Calculated properties

Sr3In2Sn2 (Immm) | r2SCAN | Sr 4d projected DOS at the Fermi level (states/eV per Sr atom) 0.32 | In 5s projected DOS at the Fermi level (states/eV per In atom) 0.041 | In 5p projected DOS at the Fermi level (states/eV per In atom) 0.23 | Sn 5s projected DOS at the Fermi level (states/eV per Sn atom) 0.002 | Sn 5p projected DOS at the Fermi level (states/eV per Sn atom) 0.17
Pb2Mn3(HPO4)2(PO4)2 (P21/c) | r²SCAN+U | E_above_hull 0.0 meV/atom | ρ_calc 4.77 g/cm3 | formation enthalpy with spin-orbit coupling -2.188 eV/atom
Ag2GaAlTe4 (I-4), (101) surface, ending in Te over Ga, from the bulk band edges | HSE06 | surface electron affinity 3.91 eV
BaGeSe3 (Cmce) | r²SCAN+rVV10 | rms displacement of Se along the a axis at 298 K 0.118 Å | root-mean-square displacement of selenium atoms along b at 298 K 0.128 Å | root mean square atomic displacement (Se, ∥ c, 298 K) 0.129 Å
CsScVF6 (Imma) | r²SCAN+U | E_above_hull 0.0 meV/atom | ρ_calc 3.68 g/cm3
Sc3Hf2N4 (C2/m) | r2SCAN | stiffness matrix element C46 13.4 GPa
2H beta-CuCNS | LDA | calculated widest band gap in the vicinity of the Fermi level 2.193 eV | calculated HOMO-LUMO energy gap ΔE_HL 2.193 eV [experiment: band gap = 3.6 eV]
MgSc2O4 (Fd-3m) | HSE06 | E_f -3.43 eV/atom
Gd2AgZn (P4/mmm), +2% biaxial strain in (001), no Poisson relaxation | optB88-vdW+U+SOC | calculated band gap E_g 0.00 eV
monoclinic UFeGe (P21/m) | r2SCAN | 6d-projected electron count per U site in the occupied bands 3.0 | U 6d-band center vs. E_F (occupied states) -3.01 eV | 5f-projected electron count per U site in the occupied bands 2.9 | U 5f-band center vs. E_F (occupied states) -1.06 eV | 3d-projected electron count per Fe site in the occupied bands 6.8 | Fe 3d-band center vs. E_F (occupied states) -2.38 eV
SrMgP3O2N5 (P21/c), Li on the Mg site, defect formation energy minimized over growth conditions | r²SCAN with HSE06 band edges (remark: further charges may be stable) | formation energy (E_F = E_g/2) 0.04 eV
Ta2NbIr (P42/mmc) | SevenNet-l3i5 (machine-learned potential) | elastic constant C44 30.83 GPa | polycrystalline Poisson's ratio ν (Hill average) 0.420 | isotropic aggregate V_P 4.301 km/s | isotropic aggregate V_S 1.596 km/s | θ_D from the mean sound velocity 208.0 K
epsilon-Bi2O3, Na interstitial defect | the study of a defect (r²SCAN, against HSE06's band edges, with one trapped carrier's self-interaction removed) | ΔH_f of the defect at E_F = E_VBM + E_g/2 in its most favorable growth limit 0.76 eV | interstitial E_f at E_F = E_g/2 (elemental chemical potential) -0.89 eV
Rb2CuAlP2 (Ibam) | r²SCAN+rVV10 | m*_e (∥ layers) 0.25 m_0 | electron density-of-states effective mass 0.46 m_0 | effective density of states at the conduction band edge at 300 K 7.7e+18 per cm³ | energy separation between the two lowest conduction bands 0.34 eV | effective hole mass 0.63 m_0 | in-plane effective mass of holes 0.42 m_0
K2NiF4-type Ba2SnO4, wavelength: 248, thickness: 2000, diameter: 50, bias: 3, gap: HSE06, bands: semilocal, shift: 0.19 | a photodiode's simulation (drift-diffusion from r²SCAN and HSE06, with an input set by hand) (remark: with an input set by hand) | PD bandwidth 0.74 GHz | QE at 248 nm 83 % | bandwidth-efficiency product (BEP) 0.61 GHz | saturation photocurrent density 356.0 A/cm²
amorphous Si2N2O, H on N's site, mean over sites | HSE06 (remark: this method missed its lab check in oxides; a learned potential made the glass; only 3 of 6 sites gave a value) | vertical CTL (0 → +1) vs. VBM 0.72 eV | vertical transition level (0 → +1), depth below the conduction band minimum 3.98 eV
Y2Cu6Zn (P-3m1) | r2SCAN | shear modulus G 26.4 GPa | tensile modulus 73.0 GPa | Poisson ratio 0.38 | ρ_calc 7.31 g/cm3 | bulk modulus of elasticity 102 GPa | universal anisotropic index 2.6
hexagonal BaTiS3 (P63cm) | r²SCANh | E_f -1.99 eV/atom
AgCd2AlS4 (I-42m), H interstitial defect | r²SCAN with HSE06 band edges | (-/+) thermodynamic transition level above the valence band edge 2.02 eV | (-/+) thermodynamic transition level below the conduction band edge 0.45 eV
ScFeGa2 (Pnma) | r2SCAN | total magnetic moment per atom 0.60 Bohr magnetons per atom
MgAgScTe3 (Cm) | HSE06 (remark: without LO-TO splitting) | highest-frequency Γ mode without LO–TO splitting 257 1/cm
C12H11Cl2HgNO3 (P-1) | r²SCAN+rVV10 | 2p-projected electron count per N site in the occupied bands 3.6 | normalized first moment of the occupied N 2p projected density of states about the VBM -4.33 eV | 1s-projected electron count per H site in the occupied bands 0.7 | normalized first moment of the occupied H 1s projected density of states about the VBM -5.73 eV | 5d-projected electron count per Hg site in the occupied bands 9.9 | normalized first moment of the occupied Hg 5d projected density of states about the VBM -5.71 eV
Mn5Co6Si (Immm) | r²SCAN + SOC | magnetic anisotropy energy density 0.14 MJ/m³ | MAE 0.011 meV per magnetic atom | μ₀H_a 0.19 T | magnetic hardness parameter κ 0.23 | theoretical maximum energy product 247 kJ/m³ | magnetic polarization J (spin only) 1.81 T
CoInAs (Pmn21) | r2SCAN | CIELAB lightness 78 | a* (CIELAB colour) 1 | CIE b* 0.00 | metric chroma C*_ab 1
SmRu2Ge2 (I4/mmm), (101) surface, ending in Ge over Ru | r2SCAN | isotropic part of the surface stress tensor (positive for tension) 1.7 N/m
tetragonal Ta3B2(110) on a L12 NbIr3(110) substrate | r²SCAN+rVV10 | work of interfacial separation 5.69 J/m2 | shortest nearest-neighbour distance across the interface 2.42 Å | contact potential difference 0.27 eV
Ga2MoO4(SeO3)2 (Pnma) | r2SCAN | calculated band gap E_g 3.93 eV
Ta4V2Si5 (Ibam) | r2SCAN | D(E_F) 0.54 per eV per atom
Ti2Pt3Zn (C2/m) | r2SCAN | EFG V_zz (Zn) 0.39 ×10²¹ V/m² | magnitude of C_Q(Zn) 1.16 MHz | highest nuclear quadrupole resonance frequency of zinc 0.346 MHz
ScCdAg2 (P4mm) | r2SCAN | ρ_calc 8.005 g/cm3 | avg. NN distance r_NN 2.889 Å | lattice constant a 3.450 Å | c 6.502 Å | average Cd-site bond length (14 nearest neighbors) 3.149 Å
Na2FeReO6 (R-3) | r²SCAN+U | spacing between the uppermost valence band and the next one of like spin 0.00 eV
P4mm PbTiO3(100) on I41/amd ZrSiO4(100) | r²SCAN+rVV10 | work of interfacial separation 1.29 J/m2 | shortest nearest-neighbour distance across the interface 1.90 Å | interface dipole -1.45 eV